DFT results

r2SCAN meta-GGA predicts that tetragonal WTaB (space group P4/mbm) has a density of 16.10 g/cm³, an energy above competing phases of 133 meV/atom, a cohesive energy of 7.85 eV/atom and a states at Fermi level of 0.31 per eV per atom.

DFT (PBEsol) predicts that trigonal B2NP (space group P3m1) ((0001)-plane biaxial strain: -1.5%) has a volume of 8.5 Å³ per atom.

HSE06 hybrid DFT predicts that cristobalite-type GeO2 (space group P41212) has a theoretical band gap of 5.45 eV. In experiments on GeO2 (rutile, P42/mnm), the band gap is 4.68 eV.

PET-OMAD-S (machine-learned potential) predicts that scheelite-type MoBaO4 (space group I41/a) has a volume of 16.5 Å³ per atom. Experimentally, MoBaO4 (I41/a) has a volume of 16.67 Å³/atom (298 K, diffraction).

rSCAN gives rhombohedral ordered Sc0.5Ga0.5N (space group R3m) (cell parameters taken from ScInN2) a mean electron effective mass of 0.19 electron masses.

PET-OMat-S (machine-learned potential) predicts that cubic CaF2 has a mean lattice thermal conductivity at 300 K of 6.834 W/(m K) and a mean lattice thermal conductivity at 300 K with a single isotope of each element of 6.859 W/(m K). Experimentally, it has a thermal conductivity of 10 W/(m K) (295 K).

r2SCAN+rVV10 gives rhombohedral Bi2Ag3K3 (space group R-3m) a density of 5.75 g/cm³, an energy above competing phases of 6 meV/atom and a cohesive energy of 2.48 eV/atom.

r2SCAN+rVV10 predicts that monoclinic SnK3Te3 (space group C2/m) has a density of 3.70 g/cm³, an energy above competing phases of 6 meV/atom and a cohesive energy of 2.94 eV/atom. Experimentally, SnK3Te3 (monoclinic) has a density of 3.66 g/cm³ (X-ray density).